DFT results

Task: estimate the r²SCAN result for Ca4Bi2O9 (P21/c, No. 14).
Answer: dNN(Bi–O) 2.05 Å and dNN(Ca–O) 2.25 Å

Q: What does HSE06 give for a P–vacancy defect pair (P_Si–V_Hf) in hafnon (hafnium orthosilicate) (remark: P_Si–v_Hf(-5) may not be converged; P_Si–v_Hf can rearrange into a lower defect)?
A: The total magnetic moment in charge state -5 is 0 Bohr magnetons.

Task: estimate the r²SCAN result for zinc diphosphate (Zn2P2O7) (P-1, No. 2).
Answer: me* 0.44 m_0

Q: What does r²SCAN give for Rb6PbF12 (R-3, No. 148)?
A: The ρλ product along the least favorable axis is 451 ×10⁻¹⁶ Ω m² and the transport spin polarization is -100 %.

Task: estimate the r2SCAN+rVV10 result for Mo(110) (Im-3m) grown on Sb2S3(100) (Pnma), coincidence cell 2 (remark: this method failed a lab check: work of separation).
Answer: ideal work of separation (W_sep) 2.53 J/m²

Q: What does r²SCAN give for V12CrGe3 (Pmmm, No. 47)?
A: The electron occupation of the 4p subshell per germanium atom is 3.3 and the barycentre of the filled part of the Ge 4p band referenced to the Fermi energy is -3.70 eV.

Task: estimate the r²SCAN result for Sr6PdAg5 (Cmmm, No. 65).
Answer: Sr 4d partial density of states at the Fermi level per eV per Sr atom 0.97, Pd 4d partial density of states at the Fermi level per eV per Pd atom 0.10 and Ag 4d partial density of states at the Fermi level per eV per Ag atom 0.029

Q: What does SevenNet-0 (machine-learned potential) give for Sr2InO3F (P4/nmm)?
A: The lowest optical-branch frequency at the BZ center (negative for an imaginary mode) is -70.23 cm⁻¹.

Q: What does strained cells' levels (r2SCAN, without spin-orbit coupling) give for ordered CdTe0.8S0.2 (R3m, No. 160)?
A: The electron deformation potential is 3.4 eV.

Task: estimate the r2SCAN+rVV10 result for a-Si0.39Ti0.31Nb0.3O2.15 (remark: a learned potential made the glass).
Answer: average Z*(Nb) 5.70 e, average Z*(O) -2.15 e, average Z*(Si) 3.86 e and average Z*(Ti) 4.57 e

Task: estimate the PET-OMat-S (machine-learned potential) result for MnCo5Al6 (Cmmm, No. 65) (remark: without LO-TO splitting).
Answer: maximum zone-center phonon frequency (no LO-TO splitting) 382 cm⁻¹

Task: estimate the r²SCAN result for Fe3RhIr6 (P21/m, No. 11).
Answer: Fe 3d partial density of states at the Fermi level per eV per Fe atom 0.49, Rh 4d partial density of states at the Fermi level per eV per Rh atom 0.79 and Ir 5d partial density of states at the Fermi level per eV per Ir atom 0.74

Q: What does r2SCAN and HSE06 give for Cr2VS4 (Cm, No. 8)?
A: The max. polar LO freq. is 391 cm⁻¹.

Task: estimate the r2SCAN+rVV10 result for a Pd(110) contact to single-layer WSi2N4.
Answer: unrelaxed work of adhesion 0.749 J/m², interfacial spacing 2.352 Å, work function Φ of the contact 4.910 eV and ΔE_vac on adding the sheet -1.012 eV

Q: What does r2SCAN+rVV10 give for CuAlCOCl4 (P-1, No. 2)?
A: The E_hull is 134 meV per atom, the E_coh per atom is 4.23 eV per atom and the calculated density is 2.39 g/cc.

Q: What does r2SCAN+rVV10 give for ordered K1.5Na0.5S (Ibam, No. 72)?
A: The E_hull is 42 meV per atom, the E_coh per atom is 2.92 eV per atom and the calculated density is 1.96 g/cc.

Q: What does r²SCAN give for U2Mn2C3 (C2/m, No. 12)?
A: The width of the energy range where the principal components of Re ε differ in sign is 0.00 eV and the mean ε2 over 800–2500 nm (interband only, no Drude term) is 50.

Q: What does r2SCAN+U give for Ce2NCl2F (Ibam, No. 72)?
A: The shear modulus of elasticity is 31.1 GPa, the tensile modulus is 80.9 GPa, the Poisson's ratio is 0.30, the calculated density is 5.36 g/cc, the bulk modulus of elasticity is 67.0 GPa and the universal anisotropy index A^U is 0.45.

Q: What does r2SCAN with HSE06 band edges give for Mo at the Ta position in barium metatantalate (BaTa2O6) (P-31m, No. 162) (remark: further charges may be stable)?
A: The no-phonon line energy for hole trapping by the defect in charge state 0 is 3.12 eV, the Franck–Condon shift for hole capture at charge 0 is 1.01 eV, the mean phonon energy Eph for capture of a hole by the 0 charge state is 71 meV, the classical hole capture barrier (q = 0) is 1.10 eV, the luminescence band maximum for radiative capture of a hole by the defect with charge 0 is 2.11 eV and the emission linewidth at room temperature for hole capture by the 0 charge state is 0.67 eV.

Q: What does r²SCAN give for Ba6RhSn2 (P21/c, No. 14)?
A: The dNN(Ba–Rh) is 2.97 Å and the dNN(Ba–Sn) is 3.52 Å.

Task: estimate the r²SCAN result for Mg5In5Sn2 (C2/m, No. 12).
Answer: elastic constant C46 -1.6 GPa

Task: estimate the HSE06 result for Ca5(BO3)3F(11-1) surface (Cm, No. 8) (outermost layer Ca2OF, subsurface O, from the bulk band edges).
Answer: surface ionization potential 6.0 eV

When Ti2CN (alloy, Fm-3m) is measured, the Young's modulus is 430 GPa (sound velocity).
Q: What does r²SCAN give for Ti2CN (R-3m)?
A: The shear modulus of elasticity is 209 GPa and the tensile modulus is 502 GPa.

Q: What does r²SCAN give for Gd5Y3O12 (I212121, No. 24) (for T = 600 K)?
A: The phonon thermal conductivity along the a axis is 4.9 W/mK, the b-direction phonon thermal conductivity kph is 4.9 W/mK and the phonon thermal conductivity parallel to c is 4.7 W/mK.

Q: What does r²SCAN give for SrRuO4F (C2/m, No. 12)?
A: The electron effective mass me* along the a direction is 10 m_0, the electron effective mass along b is 11 m_0 and the effective electron mass along c* is 34 m_0.

Task: estimate the r²SCAN result for Sc5Co (C2/m, No. 12).
Answer: D(E) averaged from about 0.2 eV below to about 0.2 eV above EF 1.206 states/eV per atom

Task: estimate the r²SCAN result for Fe2Co (P21/m, No. 11).
Answer: ρλ product along the least favorable axis 11.2 ×10⁻¹⁶ Ω m² and transport spin polarization 70 %

Task: estimate the r²SCAN result for Sc2CuSe (Cmcm, No. 63).
Answer: average Sc Bader charge 1.55 e, average Cu Bader charge -1.60 e and average Se Bader charge -1.51 e

Q: What does r2SCAN+rVV10 give for TlCd2InBr6 (C2/c, No. 15)?
A: The E_hull is 80 meV per atom, the E_coh per atom is 2.56 eV per atom, the calculated density is 5.28 g/cc and the ΔEf with SOC is -0.878 eV per atom.

Task: estimate the HSE06 result for CaAgSbTe3 (P21/m).
Answer: calculated energy band gap 1.2 eV

Task: estimate the PET-OMat-S (machine-learned potential) result for Co2RhAl4 (R-3m, No. 166).
Answer: isotropic shear modulus μ (Hill approximation) 78.83 GPa, isotropic Young's modulus in the Voigt–Reuss–Hill (VRH) scheme 199.8 GPa, elastic tensor component C11 261.7 GPa, elastic tensor component C12 94.68 GPa, elastic tensor component C13 83.27 GPa and elastic tensor component C33 242.2 GPa

Q: What does r²SCAN give for Pd2CuGa (P4/mmm, No. 123)?
A: The Cu quadrupolar coupling constant CQ (absolute value) is 17.3 MHz, the highest Cu NQR frequency is 8.66 MHz, the electric field gradient Vzz at Ga is -0.89 ×10²¹ V/m², the asymmetry parameter η of the Ga EFG tensor is 0.00, the Ga quadrupolar coupling constant CQ (absolute value) is 3.66 MHz and the highest Ga NQR frequency is 1.83 MHz.